Crystal, Space group, Case, Functional, Remark, Theoretical E_g [eV], measured
Mg2Cd3SeTe4, R3m, +0.8% biaxial strain in the (10-10) plane, GGA-PBEsol, -, 0.53, -
chromium iridium iodide CrIrI6, C2, -, HSE, -, 1.74, -
intermetallic Au4Ag2Sn3, C2/m, -, HSE, -, 0.00, -
zinc-blende CdS, F-43m, +2.4% uniaxial strain along [111], HSE, -, 1.72, "unstrained CdS (zincblende, F-43m): band gap 2.4 eV (300 K, direct)"
cesium magnesium mercury arsenide CsMg2Hg2As3, Pmmm, -, r²SCAN, -, 0.33, -
PbGeO4, P-42_1m, cell parameters taken from SnGeO4, HSE, -, 2.03, -
ordered AgGeSiAs2.5P0.5, P1, -, optB86b-vdW, -, 0.00, -
ordered In0.8Ga0.2P0.2As0.8, Imm2, "uniaxial ε_[010] = -2.4%, ε_⊥ = 0", HSE, -, 0.67, -
Cs5TlSc2(BO3)4, P-3m1, -, DD-r²SCANH with spin-orbit coupling, -, 5.25, -
K8SrCaW4ReO20(AsO4), P1, start: r²SCAN, GW (G₀W₀@r²SCAN), -, 6.13, -
B1 strontium oxide, -, -2.4% isotropic strain within the (110) plane, HSE, -, 4.66, unstrained SrO (Fm-3m): band gap 5.7 eV
Pd2Sn3, P-3m1, -, HISS, -, 0.00, -
Mg24Zn7RuO32, Pm-3m, -, HSE, -, 2.89, -
strontium tellurite, R-3, -, HSE, -, 4.72, -
iron trigallide, P4_2/mnm, -, HSE, -, 0.97, -
intermetallic MnFePtCo, Imm2, "uniaxial ε_[100] = -3.6%, ε_⊥ = 0", HSE, doubtful: it relaxed to a cell whose proportions differ from the given one's by over 8%, 0.00, -
body-centered cubic molybdenum, -, "-2.25% equibiaxial strain in (111), other strain components zero", GGA-PBEsol, -, 0.00, "unstrained Mo (Im-3m): band gap 0 eV (a metal, no gap)"
CaPtCuGa2, I-4m2, "(100) surface, 8.2 Å film", r²SCAN+SOC, -, 0.00, -
Co2FeSi, P4/mmm, -, HSE, -, 0.00, -
ordered Sc0.25Ga0.75N, Cm, -, HSE, -, 3.39, -
yttrium plutonium chloride YPuCl6, C2, -, r²SCAN+rVV10, -, 1.13, -
Tb3NiGe2, Pnma, -, r²SCAN, 4f levels left out, 0.00, -
half-Heusler ZrIrAs, -, -, HSE, -, 1.06, -
HfTiN2O, I4mm, +0.8% isotropic strain within the (110) plane, HSE12, -, 2.50, -
PbMg8Hg7Zn16S32, P-42m, -, r²SCANh, -, 1.90, -
magnesium ruthenium hydride Mg2RuH6, Fm-3m, -, DD-r²SCANH with spin-orbit coupling, -, 5.17, -
C15H16N4O, P-1, -, r²SCAN+rVV10, -, 3.30, -
Li2UO3, Cmmm, -, HSE, -, 2.52, -
Cu2MgSiTe3S, Cm, -, HSE, -, 1.72, -
As2TeO8, P41, -, HSE, -, 3.48, -
ordered SnSe0.8Te0.2, R-3m, cell parameters taken from Pb5Se4Te, HISS, -, 0.16, "unstrained SnSe0.8Te0.2 (alloy, Pnma): optical gap 0.6 eV (298 K, Te content approximately 20%, near solubility limit)"
barium palladium phosphide Ba3PdP4, Immm, -, HSE, -, 0.00, -